Simulation summary

tetragonal PtRu2Ti3 (space group P4/mmm) by DFT (r2SCAN) (remark: metallic, and in good metals electrons carry most of the heat) → bulk over shear modulus 2.78, longitudinal sound speed 5.69 km/s, transverse sound speed 2.81 km/s, mean sound speed 3.15 km/s, Debye temperature 382 K, minimum lattice thermal conductivity 1.0 W/(m K)
tetragonal Re2ThLa2N6 (space group I4/mmm) by DFT (r2SCAN) → permittivity at 633 nm (ε1) 1.7, permittivity at 633 nm (ε2) 4.9
NpNi2 (space group R-3m), +1.5% uniaxial strain along [0001] by DFT (PBEsol) → volume 13.9 Å³/atom; vs measured: unstrained NpNi2 (Fd-3m): volume = 14.90 Å³/atom (diffraction)
10H-SiC (space group P3m1) by DFT (LDA) → calculated band gap 1.96 eV; vs measured: SiC (4H, P63mc): band gap = 3.2 eV (300 K)
cubic TaCoSr2O6 (space group Fm-3m) by r2SCAN+U → highest polar longitudinal frequency 777 cm-1
tetragonal AlGa4Au3La2 (space group P-4m2) by DFT (r2SCAN) → plasma frequency 4.68 eV, rms Fermi velocity 6.99 ×10⁵ m/s, resistivity times mean free path 16.7 ×10⁻¹⁶ Ω m², lowest plasma frequency 3.42 eV, highest plasma frequency 5.19 eV, resistivity times mean free path along best axis 13.6 ×10⁻¹⁶ Ω m²
monoclinic C5H4N4O (space group P2_1/c) by r2SCAN+rVV10 → mean electron mass 4.20 m_e
trigonal IrSrTeO6 (space group P312) by DFT (r2SCAN) → mean Bader charge (Sr) 1.72 e, mean Bader charge (Ir) 1.82 e, mean Bader charge (Te) 3.29 e, mean Bader charge (O) -1.14 e
rhombohedral BeNa2GeCl6 (space group R3) by r2SCAN+rVV10 → electrons per atom (filled shells, Ge 4s) 1.8, band centre from the valence band top (filled shells, Ge 4s) -5.13 eV, electrons per atom (filled shells, Ge 4p) 1.7, electrons per atom (filled shells, Cl 3p) 5.5, band centre from the valence band top (filled shells, Cl 3p) -2.48 eV
rhombohedral Al5Mo (space group R-3c) by OFR2 (remark: doubtful: it includes the strain energy of another functional's geometry) → energy of formation -0.24 eV/atom
KTlAgI3 (space group P21/m) by r2SCAN+rVV10 → energy above hull 33 meV/atom, cohesive energy 2.67 eV/atom, density 5.13 g/cm³, formation energy with spin-orbit coupling -0.834 eV/atom
triclinic C18H34MnN4O14 (space group P-1) by r2SCAN+rVV10 → distance to the next valence band of its spin 0.27 eV, distance to the valence top of the other spin 1.63 eV
monoclinic CrInBi2O6 (space group P2_1/c) by r2SCAN+U → elastic constant (C11) 252 GPa, elastic constant (C12) 142 GPa, elastic constant (C13) 126 GPa, elastic constant (C22) 233 GPa, elastic constant (C23) 119 GPa, elastic constant (C33) 258 GPa
triclinic C6H6N2O3 (space group P-1) by r2SCAN+rVV10 shifted to the HSE06 gap → refractive index at long wavelengths 1.72, electronic permittivity 2.95, refractive index at 589 nm 1.76, birefringence at long wavelengths 0.441, birefringence at 589 nm 0.492, Abbe number 25
tetragonal Mn2Ra3S6 (space group I4/mmm) by r2SCAN+rVV10 → volume 26.6 Å³/atom
monoclinic NpK2Rb3S6 (space group C2/m) by r2SCAN+rVV10 → volume 30.1 Å³/atom